Compound, Symmetry, System, Theory, Remark, Result, measured
delafossite AgInO2, R-3m, -, optPBE-vdW, -, average volume per atom 15.4 Å^3/atom, volume 14.63 Å³/atom (diffraction)
α-Bi2Ti4O11, -, "Ti vacancy defect (Vac_{Ti}), Wyckoff position 8f (0.15, 0.26, 0.02)", r²SCAN with HSE06 band edges, further charges may be stable, "ZPL position for electron capture by a center of charge +1 2.35 eV; reorganisation energy λ for electron capture by a centre of charge +1 1.15 eV; mean phonon energy of the q → q − 1 electron-capture transition with q = +1 77 meV; Huang–Rhys factor S (lower bound, electron capture, q = +1) 14.9; classical barrier height E_b for radiationless electron capture at defect charge +1 0.32 eV; PL peak position for radiative electron capture by the +1 charge state 1.21 eV", -
C9H10ClNO3, Cc, -, r²SCAN+rVV10 shifted to the HSE06 gap, -, n(0) 1.74; electronic part of the relative permittivity (ε_el) 3.01; real part of the complex refractive index at 589 nm 1.77; zero-frequency electronic birefringence Δn(0) 0.123; double refraction for 589 nm light 0.132; Abbe number (ν_d) 30, -
Tb2Co(SO4)2(TeO3)2, P-1, -, r²SCAN+U, -, V_zz(S) 1.87 ×10²¹ V/m²; sulfur electric field gradient (EFG) asymmetry parameter 0.63; magnitude of C_Q(S) 3.14 MHz; max. NQR freq. (S) 1.67 MHz, -
Nb2Fe3Co, R-3m, -, MACE-MPA-0 (machine-learned potential), -, G_Hill 50.92 GPa; VRH-averaged elastic modulus E 138.9 GPa; elastic tensor component C11 245.2 GPa; elastic tensor component C12 134.6 GPa; elastic tensor component C13 128.0 GPa; elastic tensor component C33 258.5 GPa, -
Cs2Er2NpSe6, C2/m, -, r²SCAN+rVV10, 4f levels left out, calculated minimum direct band gap 1.46 eV, -
Y3Co2Ag, P4/mmm, -, r²SCAN, -, C11 136 GPa; C12 34.2 GPa; C13 48.5 GPa; C33 124 GPa; C44 38.9 GPa; C66 39.0 GPa, -
MoZn6, Fm-3m, -, r²SCAN, "metallic, and in good metals electrons carry most of the heat", electronic heat conductivity λ_e at room temperature by the Wiedemann–Franz–Lorenz law 13 W/mK; B/G ratio 2.10; longitudinal sound velocity v_L 4.93 km/s; transverse speed of sound 2.66 km/s; average acoustic velocity 2.97 km/s; T_Debye 352 K; minimum lattice thermal conductivity κ_min 0.90 W/mK, -
InBr3, C2/m, calculated at 300 K, r²SCAN+rVV10, -, grain-interior phonon thermal conductivity parallel to a at 100 nm grain size 1.6 W/mK; b-axis lattice thermal conductivity of a single 100 nm grain 1.5 W/mK; c-axis lattice thermal conductivity of a single 100 nm grain 0.58 W/mK, -
tetragonal MoSi2(001)/cubic ZrOS(110) junction, -, -, r²SCAN+rVV10, -, smallest cross-interface atomic separation 1.75 Å; interface dipole 0.29 eV, -
Sc5RuRh4, P4/mmm, -, r²SCAN, -, interband imaginary permittivity ε″ at 3 eV 8.4; interband imaginary permittivity ε″ at 5 eV 13, -
ZrSe, Cmcm, -, r²SCAN, -, average volume per atom 20.0 Å^3/atom, -
amorphous Si2N2O, -, "Cu on Si's site, mean over sites", HSE, this method failed its lab check in oxides; a learned potential made the glass; only 1 of 6 sites gave a value, effective Hubbard U in charge state -1 1.34 eV, -
Ba6SrMg2, C2/m, -, r²SCAN, -, nearest-neighbour Ba–Mg distance 3.81 Å; nearest-neighbour Sr–Mg distance 3.83 Å, -
Ca2HfVO6, P2_1/c, -, r²SCAN+U, -, C46 5.8 GPa, -
LaPdIn5(112) slab, P4/mmm, "top layer 2 In, then LaPdIn", r²SCAN, -, work function Φ 3.90 eV, -